Computed values

LuYTaVO8 (P2) by r2SCAN → cell volume per atom 12 Å^3/atom
Mo3Rh (Pm-3n) by r2SCAN → cell volume per atom 15 Å^3/atom
GdFe₂Co₄Si₂ (P4/mmm, no. 123) by r2SCAN → cell volume per atom 13 Å^3/atom
CuAu-ordered GaAlAs₂ (P4̄m2, no. 115), +0.8% uniaxial strain along [001] by CHGNet 0.3.0 (machine-learned potential) → cell volume per atom 24 Å^3/atom
AuPd₂AgSn₂ (P3̄m1, no. 164) by PET-MAD-S 1.6 (machine-learned potential) → cell volume per atom 18 Å^3/atom
AgSn3 (I4/mmm) by AM05 → cell volume per atom 24 Å^3/atom
α-cesium bifluoride (I4/mcm, no. 140) by PBE → cell volume per atom 19 Å^3/atom
NaWAsO6 (P312) by r2SCAN → cell volume per atom 12 Å^3/atom
Rb₂TiTe₃ (Cmcm, no. 63) by PBE → cell volume per atom 41 Å^3/atom
Rb₃Cu₂Cl₇ (Ccce, no. 68) by HSE06 → cell volume per atom 28 Å^3/atom; vs experiment: volume 26.95 Å³/atom (diffraction)
Ti₂VH₆ (P3̄m1, no. 164) by PBE → cell volume per atom 7 Å^3/atom
Mg2Pd5CdPb2 (R3m) by r2SCAN → cell volume per atom 18 Å^3/atom
tetragonal rutile tin dioxide, -4.5% biaxial strain in the (001) plane by rigid-ion Morse (force field) → cell volume per atom 11 Å^3/atom; vs experiment: unstrained SnO2 (P42/mnm): volume 11.91 Å³/atom (diffraction)
Na₃AuPo₂ (R3̄c, no. 167) by r2SCAN+rVV10 → cell volume per atom 32 Å^3/atom
2H-silicon carbide (P6₃mc, no. 186) by PET-OMat-S+D3(BJ) (machine-learned potential) → cell volume per atom 10 Å^3/atom; vs experiment: volume 10.34 Å³/atom (diffraction)
Na₂HgSnSe₄ (Pmn2₁, no. 31) by r2SCAN → cell volume per atom 31 Å^3/atom
K₂CaPbO₄ (C2/m, no. 12) by r2SCAN → cell volume per atom 16 Å^3/atom
rocksalt rubidium bromide by PBEsol → cell volume per atom 40 Å^3/atom; vs experiment: volume 40.65 Å³/atom (diffraction)
PtAl3 (P-6m2) by PET-OMAD-S (machine-learned potential) → cell volume per atom 16 Å^3/atom
NbVO₅ (Pmn2₁, no. 31), -2% uniaxial strain along [010] by r2SCAN → cell volume per atom 13 Å^3/atom
tribarium tungstate (Ba₃WO₆) (Fm3̄m, no. 225) by r2SCAN → cell volume per atom 17 Å^3/atom
BaPt2 (Fd-3m) by PBE → cell volume per atom 22 Å^3/atom
WO3 (P4/nmm), +2% uniaxial strain along [110] by PBE → cell volume per atom 14 Å^3/atom; vs experiment: unstrained WO3 (P4/nmm): volume 13.83 Å³/atom (diffraction)
NaBa2O (Cmme) by PBE → cell volume per atom 45 Å^3/atom
Hg2BOF3 (Pnma) by r2SCAN+rVV10 → cell volume per atom 15 Å^3/atom
T2-MgAl₂C₂ (P3̄m1, no. 164), at 2 GPa by PBEsol → cell volume per atom 11 Å^3/atom; vs experiment: MgAl2C2 (P-3m1) at ambient pressure: volume 11.49 Å³/atom (298 K, diffraction)
Sr₂BN₂Br (R3̄m, no. 166) by optB86b-vdW → cell volume per atom 21 Å^3/atom
Ru₂RhNi (P3m1, no. 156) by LDA → cell volume per atom 13 Å^3/atom
Ba₃Li (Fm3̄m, no. 225) by PET-OMAD-S (machine-learned potential) → cell volume per atom 48 Å^3/atom
Cs2CoF6 (Fm-3m) by r2SCAN+U → cell volume per atom 20 Å^3/atom; vs experiment: volume 19.68 Å³/atom (diffraction)
BeF6 (I4/mmm) by r2SCAN → cell volume per atom 14 Å^3/atom
CaSnSiS₄ (Pnma, no. 62) by r2SCAN → cell volume per atom 26 Å^3/atom